Calculated properties

r²SCAN run on cubic intermetallic ScTaCoRu [F-43m, #216] finished: energy above hull = 55 meV/atom, cohesive energy = 6.18 eV/atom, states at Fermi level = 0.33 per eV per atom, unenhanced Sommerfeld coefficient = 3.08 mJ/(mol K²), density = 10.37 g/cm³, formation energy with spin-orbit coupling = -0.427 eV/atom
r²SCAN run on tetragonal intermetallic MoNi4 [I4/m, #87] finished: energy above hull = 6 meV/atom, cohesive energy = 4.89 eV/atom, states at Fermi level = 1.06 per eV per atom, unenhanced Sommerfeld coefficient = 12.55 mJ/(mol K²), density = 9.70 g/cm³
r²SCAN run on Ti4RhGa3 [P4/mmm] finished: energy above hull = 122 meV/atom, cohesive energy = 4.59 eV/atom, states at Fermi level = 0.82 per eV per atom, unenhanced Sommerfeld coefficient = 15.36 mJ/(mol K²), density = 6.77 g/cm³
r²SCAN run on cubic intermetallic Ni2NbSn [Fm-3m, #225] finished: energy above hull = 87 meV/atom, cohesive energy = 4.95 eV/atom, states at Fermi level = 0.51 per eV per atom, unenhanced Sommerfeld coefficient = 4.84 mJ/(mol K²), density = 9.40 g/cm³, formation energy with spin-orbit coupling = -0.196 eV/atom; vs expt.: Sommerfeld coefficient 5.16 mJ/(mol K²), density 9.34 g/cm³ (AlCu2Mn type, powder, X-ray density)